First-principles data

| compound | symmetry | experimental value | method | remark | formation enthalpy [eV per atom] |
|---|---|---|---|---|---|
| Ba3BiN | P63/mmc | - | rev-vdW-DF2 | - | -1.0 |
| intermetallic Ta3Cr2Ru | #123 | - | r2SCAN meta-GGA | - | -0.2 |
| SnHfGe2O7 | #5 | - | optPBE-vdW | - | -2.3 |
| barium manganese sulfide BaMnS2 | #62 | - | r2SCAN meta-GGA | - | -1.8 |
| C40 VSi2 | P6222 | formation enthalpy -122 kJ/mol (298 K, Knudsen effusion mass spectrometry) | optB88-vdW | doubtful: it includes the strain energy of another functional's geometry | -0.3 |
| rubidium potassium copper phosphide Rb3K2CuP2 | #166 | - | HSE06 hybrid DFT | - | -0.3 |
| CoAsP | #14 | - | r2SCAN meta-GGA | - | -0.4 |
| yttrium cobalt germanide YCo2Ge2 | #129 | - | MACE-MPA-0 (machine-learned potential) | - | -0.6 |
| CaIrSiN | #129 | - | r2SCAN meta-GGA | - | -1.2 |
| Y3AlSb4 | R3m | - | BLYP | - | -0.7 |
| intermetallic CrSn2 | #180 | - | DFT (PBEsol) | doubtful: it includes the strain energy of another functional's geometry | 0.4 |
| Sn4Hg2SeS2Te3 | Pm | - | PET-MAD-S 1.6 (machine-learned potential) | - | -0.3 |
| cobalt iron oxide CoFe2O4 | #74 | CoFe2O4 (cubic, Fd-3m): formation enthalpy -1088.7 kJ/mol (298 K) | rev-vdW-DF2 | - | -1.3 |
| intermetallic Mn2RhPd9 | #123 | - | r2SCAN meta-GGA | - | -0.2 |
| Rb3NaH4Po4 | #44 | - | DFT-LDA | - | -0.5 |
| spinel-type K2Cd(CN)4 | - | - | vdW-DF3-opt2 | - | -0.1 |
| C17H14F3N3O2S | P-1 | - | r2SCAN+rVV10 | - | -0.3 |
| tungsten carbide W2C | #140 | W2C (phase not stated): formation enthalpy -26 kJ/mol (298 K) | TM | - | 0.3 |
| MgLuNS | #123 | - | PET-OMat-S+D3(BJ) (machine-learned potential) | - | -1.6 |
| orthorhombic GeSe | - | formation enthalpy -50.3 kJ/mol (298.15 K, fluorine combustion calorimetry) | r2SCAN+D3 | D3 may have made this false | -0.2 |
| intermetallic Ru2PdAl3 | #65 | - | r2SCAN-L | doubtful: it includes the strain energy of another functional's geometry | -0.8 |
| zinc tin arsenide Zn2SnAs3 | #8 | - | r2SCAN meta-GGA | - | -0.2 |
| HfZr2C3 | P3m1 | - | MACE-MPA-0 (machine-learned potential) | - | -0.3 |
| Co9Si4B2 | I-42m | - | r2SCAN meta-GGA | - | -0.3 |
| InSb2Te | #2 | - | DFT (PBEsol) | - | -0.1 |
| C18H16CdN14O2 | P-1 | - | r2SCAN+rVV10 | - | 0.0 |
| intermetallic Hf5Sn4 | #193 | - | r2SCAN+rVV10 | - | -0.5 |
| mercury fluoride HgF | #139 | formation enthalpy -485.3 kJ/mol for Hg2F2 (298.15 K) | B3LYP | - | -1.2 |
| francium cerium zinc selenide FrCeZnSe3 | #63 | - | r2SCAN+rVV10 | - | -1.6 |
| Sr3LaTi2O8 | P1 | - | r2SCAN+U | - | -3.4 |
| Bi4GeTe7 | #164 | formation enthalpy -231.7 kJ/mol (powder, 298 K, EMF of concentration cells) | r2SCAN+D4 | - | -0.2 |
| Fr2LiCmI6 | Fm-3m | - | r2SCAN+rVV10 | - | -1.6 |